First-principles data

We ran r²SCAN on Cu2O2F (C2/c) and found that its average Bader volume of Cu is 9.4 Å3, its average Bader volume of O is 12.1 Å3 and its average Bader volume of F is 12.1 Å3. When C<sub>13</sub>H<sub>14</sub>Br<sub>2</sub> (P-1, no. 2) is calculated with r2SCAN+rVV10, the electron effective mass along an axis tilted 11 degrees from [1−1−1] is 5.0 mₑ, the electron effective mass along an axis tilted 14 degrees from [110] is 19 mₑ and the electron effective mass along an axis tilted 3 degrees from [101] is 39 mₑ. We ran r²SCAN on Heusler FeCo<sub>2</sub>Ge and found that its lattice parameter a is 5.703 Å, its crystallographic density D<sub>x</sub> is 8.822 g/cc, its mean NN distance is 2.469 Å and its mean Co–neighbor distance (8 nearest neighbors) is 2.469 Å. In experiments on it, a = 5.738 Å. We ran PBEsol on a (100) slab of TiMnO<sub>4</sub> (I-4m2, no. 119) (7.4 Å thick) and found that its VBM depth below vacuum is 6.18 eV. We ran r2SCAN+U on a neutral O vacancy in PbTi<sub>2</sub>O<sub>6</sub> (C2/m, no. 12) (O-rich conditions) and found that its formation energy E<sub>f</sub> is 1.50 eV. We ran r²SCAN on MgPd<sub>2</sub>Pt<sub>4</sub> (C2/m, no. 12) and found that its mean Bader charge on magnesium atoms is 1.64 e, its mean Bader charge on palladium atoms is -0.24 e and its mean Bader charge on platinum atoms is -0.29 e. When Cs<sub>2</sub>RbPuBr<sub>6</sub> (P2<sub>1</sub>/c, no. 14) is calculated with r2SCAN+U, the energy above the convex hull is 9 meV/atom and the crystallographic density D<sub>x</sub> is 4.11 g/cc. When Ba<sub>12</sub>Pt<sub>2</sub>Ag<sub>5</sub> (C2/m, no. 12) is calculated with r²SCAN, the Ba 5d partial density of states at the Fermi level per eV per Ba atom is 0.74, the Pt 5d partial density of states at the Fermi level per eV per Pt atom is 0.054 and the Ag 4d partial density of states at the Fermi level per eV per Ag atom is 0.014. We ran r²SCAN on Ba<sub>2</sub>PtAuAl<sub>4</sub> (Amm2, no. 38) and found that its ΔE<sub>f</sub> is -0.72 eV/atom. We ran r²SCAN on La<sub>3</sub>Ni<sub>2</sub>Pd<sub>2</sub>Si<sub>4</sub> (Immm, no. 71) (remark: metallic, and in good metals electrons carry most of the heat) and found that its K/μ is 2.43, its speed of longitudinal sound waves is 5.02 km s⁻¹, its shear-wave speed c<sub>s</sub> is 2.59 km s⁻¹, its average sound velocity is 2.90 km s⁻¹, its Debye temperature θ<sub>D</sub> is 321 K and its glass limit of κ<sub>lat</sub> is 0.78 W/m·K. We ran r2SCAN+rVV10 on C<sub>11</sub>H<sub>8</sub>ClN<sub>3</sub>O (P-1, no. 2) and found that its average volume per atom is 10.0 Å³ per atom. As measured, it has a volume of 10.67 Å³/atom (173 K, diffraction). We ran PBEsol on K<sub>3</sub>NbO<sub>4</sub> (I-42m, no. 121) and found that its ε<sub>s</sub> is 5.5. We ran r²SCAN on NaCaGdF6 (P3) and found that its shortest Na–F distance is 2.29 Å, its shortest Gd–F distance is 2.31 Å and its shortest Ca–F distance is 2.37 Å. We ran r2SCAN+rVV10 on the BaO(100) (Fm-3m)/CsPbCl<sub>3</sub>(100) (Pm-3m) interface and found that its interfacial work of separation is 0.696 J/m2, its shortest interatomic distance across the interface is 2.52 Å and its interfacial dipole is -2.27 eV. When BaAu<sub>6</sub>Al (P4/mmm, no. 123) is calculated with r²SCAN, the optical absorption per unit volume of a small spherical particle in water between 400 and 700 nm is 32 μm²/μm³ and the optical absorption per unit volume of a small spherical particle in water between 700 and 1350 nm is 3.9 μm²/μm³. We ran r2SCAN+rVV10 on Cs<sub>2</sub>HBr (R3m, no. 160) and found that its electron band mass is 0.50 mₑ.